DFT results

Cs3 La1 O9 Te2 (space group #194) was studied in r2SCAN, where its computed band gap E_g equals 3.55 eV. Br6 Os1 Tl1 (space group #166) was studied in PBEsol, where its computed band gap E_g equals 0.39 eV. Mg1 O5 Sn2 Zn2 (space group #160) was studied in r2SCAN, where its computed band gap E_g equals 0.00 eV. Within HSE12s, In1 Ni1 Sn1 (space group #139) (on the lattice of NiAuSn) is found to have a computed band gap E_g of 0.00 eV. Within HSE06, Au1 Cu4 Zr1 (space group #216) (-1.6% biaxial strain in the (111) plane) is found to have a computed band gap E_g of 0.00 eV. Ag1 Ga1 Mg2 Se4 (space group #121) was studied in HSE06, where its computed band gap E_g equals 2.53 eV. Within DD-RSH-CAM, La1 Li1 Te2 (space group #166) is found to have a computed band gap E_g of 1.78 eV. Tl2GeBr2F2 (space group I4/mmm) was studied in HSE06, where its computed band gap E_g equals 3.16 eV. Ba7 F2 H12 (space group #174) was studied in HSE06, where its computed band gap E_g equals 4.41 eV. Within HSE06, CdIr2O6 (space group P-31m) is found to have a computed band gap E_g of 1.29 eV. SrLaLiSSe2 (space group Cmcm) was studied in HSE06, where its computed band gap E_g equals 2.58 eV. Within HSE06, SrFe2Se4 (space group I4/m) (+2.4% biaxial strain in the (001) plane) is found to have a computed band gap E_g of 0.00 eV. F6 H6 Li1 O2 Ti1 (space group #12) was studied in HSE06, where its computed band gap E_g equals 3.55 eV. Within HSE06, N1 O2 Zr5 (space group #15) is found to have a computed band gap E_g of 0.00 eV. Mg1 O24 P6 Zr4 (space group #7) was studied in HSE06, where its computed band gap E_g equals 6.37 eV. Hf3 N1 Zr1 (space group #221) was studied in TPSS, where its computed band gap E_g equals 0.00 eV. Within GW (G0W0@r2SCAN), N8 Si3 Sn3 (space group #5) (+0.5% uniaxial strain along [001]) is found to have a computed band gap E_g of 2.85 eV. Cl6 Cr1 Cs2 Rb1 (space group #225) was studied in HSE06, where its computed band gap E_g equals 4.41 eV. AgAlO2 (space group P3m1) was studied in HSE06, where its computed band gap E_g equals 2.73 eV. Measurements on AgAlO2 (Pna21) find a band gap of 2.95 eV (powder). Within HSE06, MnFe2Ni (space group R-3m) is found to have a computed band gap E_g of 0.00 eV. a Ni1 P1 S1(100) slab (space group #14) (11.0 Å film) was studied in PBEsol+DMFT, where its computed band gap E_g equals 0.00 eV. Cd2 Cs2 Mg1 Te4 (space group #12) was studied in HSE06, where its computed band gap E_g equals 2.48 eV. Kr (space group #225) (at 4 GPa) was studied in LDA+SOC, where its computed band gap E_g equals 6.71 eV. When Kr (solid) at ambient pressure is measured, the band gap is 11.6 eV (between occupied and unoccupied single-particle bands). Within HSE06, NaIO3 (space group Pnma) is found to have a computed band gap E_g of 5.11 eV. Within HSE06, Ba1 Te3 Ti1 (space group #156) is found to have a computed band gap E_g of 0.74 eV. Within M06-SX, As2 Cd1 K2 Zn1 (space group #115) is found to have a computed band gap E_g of 0.80 eV. Within HSE06, Rb2 S4 Sc1 Y1 (space group #10) is found to have a computed band gap E_g of 2.99 eV. Within HSE06, Ag1 Ca1 In1 Sr1 (space group #216) is found to have a computed band gap E_g of 0.00 eV. Mn1 Ni2 Pt1 (space group #123) was studied in r2SCAN, where its computed band gap E_g equals 0.00 eV. Within HISS, a (010) slab of Fe1 O6 Sr2 Ta1 (about 11 Å thick) (remark: not the ground state) is found to have a computed band gap E_g of 3.65 eV. Within r2SCAN, Pt7Ni (space group Fm-3m) (-1% uniaxial strain along [111]) is found to have a computed band gap E_g of 0.00 eV. Within HSE06, Ca2 Li1 P1 Se1 (space group #123) (-4.5% biaxial strain in the (001) plane, other dimensions held) is found to have a computed band gap E_g of 2.09 eV.